Calculated properties

NiAl6 [Cmcm] by r2SCAN -> computed bandgap 0.0 eV
C9H14O3 [P-1] by HSE06 -> computed bandgap 4.6 eV
CaAgCuSi2 [I-4m2], pressurized to 1.5 GPa by r2SCAN -> computed bandgap 0.0 eV
Fe2HfSnO6 [P1] by HSE06 -> computed bandgap 2.6 eV
NaGe3P3 [Pmc2_1] by r2SCANh -> computed bandgap 1.9 eV; vs experiment: optical gap = 2.06 eV (at an unstated temperature, by diffuse reflectance)
Sn3Si5C8 [P3m1], pressurized to 0.5 GPa by r2SCAN+rVV10 -> computed bandgap 0.0 eV
C16H18O8Zn [C2] by HSE06 -> computed bandgap 4.9 eV
wolframite-type nickel molybdate by HSE06 (remark: not the ground state) -> computed bandgap 2.5 eV; vs experiment: band gap = 1.7 eV (polycrystal, 295 K, optical reflectance edge)